a hybrid's calculation of manganese's light (HSE06 ΔSCF on r²SCAN+U's structure, scaled to measurement) run on Sr4CaO5 [R-3m] finished: luminescence energy of divalent manganese = 2.102 eV
a hybrid's calculation of manganese's light (HSE06 ΔSCF on r²SCAN+U's structure, scaled to measurement) run on CaC2S2O6F6 [R-3] finished: luminescence energy of divalent manganese = 2.099 eV